DFT results

compound; symmetry; theory; Eg (r2SCAN+SOC) [eV]; measured
tetragonal Ba₂CeTa₂N₆; I4/mmm; r2SCAN with spin–orbit coupling; 1.10; -
monoclinic Na₂PaTaN₄; P2/m; r2SCAN with spin–orbit coupling; 0.88; -
cubic Rb₂KRhH₆; Fm-3m; r2SCAN with spin–orbit coupling; 3.15; -
triclinic PZT 80/20; P1; r2SCAN with spin–orbit coupling; 3.00; -
rhombohedral lithium indium diselenide; R-3m; r2SCAN with spin–orbit coupling; 1.25; LiInSe2 (orthorhombic, Pna21): band gap 2.86 eV (direct)
tetragonal lanthanum scandate; I4/mcm; r2SCAN with spin–orbit coupling; 3.74; LaScO3 (Pnma): band gap 6.0 eV (onset of optical conductivity)
orthorhombic Sr₂ZnSb₂; Ibam; r2SCAN with spin–orbit coupling; 0.00; -
monoclinic Ag₄SCl₂; P2₁/m; r2SCAN with spin–orbit coupling; 0.99; -
monoclinic Rb₂NaBP₂; C2/m; r2SCAN with spin–orbit coupling; 2.13; -
Rb6AuH3Cl2; C2/m; r2SCAN with spin–orbit coupling; 3.00; -
monoclinic C₁₂H₁₄O₂S; P2₁; r2SCAN with spin–orbit coupling; 2.59; -
rhombohedral gallium fluoride; -; r2SCAN with spin–orbit coupling; 6.22; band gap 9.6 eV (rhombohedral)